According to DFT (r2SCAN), PbSn4Se5 (space group C2/m) has an average volume per atom of 27.7 Å^3/atom.

According to r2SCAN+U+rVV10, MgSn2O5 (space group Pm) (non-spin-polarized) has an average volume per atom of 11.4 Å^3/atom.

At the HISS+SOC level, Pt5Pd (space group Cmmm) shows an average volume per atom of 14.9 Å^3/atom.

According to DFT (r2SCAN), Zr2Mn3Ge (space group R-3m) has an average volume per atom of 16.5 Å^3/atom.

According to r2SCAN+D3(BJ), C7H5BrO2 (space group P21) has an average volume per atom of 10.8 Å^3/atom.

At the DFT (r2SCAN) level, Sc8InS4 (space group I4/m) shows an average volume per atom of 20.7 Å^3/atom.

In experiments on CaGa2S4 (P21/c), the volume is 22.55 Å³/atom (270 K, diffraction). According to DFT (r2SCAN), CaGa2S4 (space group Fddd) has an average volume per atom of 22.1 Å^3/atom.

At the DFT (r2SCAN) level, V5Al2C3 (space group R-3m) shows an average volume per atom of 11.3 Å^3/atom.

According to HISS, Nb2PdSe4 (space group C2/m) has an average volume per atom of 19.9 Å^3/atom.

According to MACE-MPA-0 (machine-learned potential), Y2AgAuTe (space group P-6m2) (at 1.5 GPa) has an average volume per atom of 26.3 Å^3/atom.

At the WC level, MgCdTe2 (space group Amm2) shows an average volume per atom of 33.8 Å^3/atom.

According to DFT (r2SCAN), AcRhO3 (space group Pnma) has an average volume per atom of 13.1 Å^3/atom.

According to DFT (r2SCAN), CaNi3P2 (space group C2/m) has an average volume per atom of 13.4 Å^3/atom.

According to DFT (r2SCAN), Nb12Ge3Sb (space group Cmmm) has an average volume per atom of 17.4 Å^3/atom.

According to r2SCAN+U, Mo2Si2O7 (space group P21/c) has an average volume per atom of 11.7 Å^3/atom.

According to r2SCAN+U, NpSnF6 (space group Fm-3m) has an average volume per atom of 23.7 Å^3/atom.

At the DFT (PBEsol) level, La3Y5ScGa6 (space group F222) shows an average volume per atom of 25.8 Å^3/atom.

At the r2SCAN+U level, Li3FeSiO5 (space group Pna21) shows an average volume per atom of 10.3 Å^3/atom.

According to r2SCAN+rVV10, Ba2AuSi (space group R3m) has an average volume per atom of 38.6 Å^3/atom.

According to SevenNet-0 (machine-learned potential), Fe4TiSi3 (space group P4/mmm) has an average volume per atom of 11.1 Å^3/atom.

According to DFT (r2SCAN), Cs2LiAlF6 (space group P-3m1) has an average volume per atom of 16.5 Å^3/atom.

As measured, Er2CuB4O10 (P21/c) has a volume of 8.94 Å³/atom (diffraction). According to r2SCAN+U, Er2CuB4O10 (space group P21/c) has an average volume per atom of 8.9 Å^3/atom.

In the lab, NiSbS (P213) shows a volume of 17.41 Å³/atom (diffraction). At the r2SCAN+rVV10 level, ullmannite NiSbS shows an average volume per atom of 17.2 Å^3/atom.

According to DFT (LDA), CsRbWO4 (space group I-4) has an average volume per atom of 28.3 Å^3/atom.

According to hybrid DFT (HSE06), MgZn4O5 (space group I4/m) has an average volume per atom of 9.7 Å^3/atom.

At the DFT (PBEsol) level, In4Al2NAs5 (space group Pm) shows an average volume per atom of 23.9 Å^3/atom.

According to DFT (r2SCAN), YCuGa3 (space group I4mm) has an average volume per atom of 17.6 Å^3/atom.

In experiments on Li6Sr3Ta2O11 (Pmma), the volume is 11.71 Å³/atom (298 K, diffraction). At the DFT (r2SCAN) level, Li6Sr3Ta2O11 (space group Pmma) shows an average volume per atom of 11.6 Å^3/atom.

At the DFT (r2SCAN) level, Gd2YMg2Si3O11N (space group I-4) shows an average volume per atom of 11.2 Å^3/atom.

At the PET-OMat-S (machine-learned potential) level, TiCo2Si6 (space group P-3m1) (-3% biaxial strain in the (11-20) plane) shows an average volume per atom of 13.7 Å^3/atom.

According to r2SCAN+rVV10, RbVPS5 (space group C2/m) has an average volume per atom of 24.6 Å^3/atom.

According to DFT (r2SCAN), Cd4Zn9Mn2Ge3S18 (space group P3m1) has an average volume per atom of 21.2 Å^3/atom.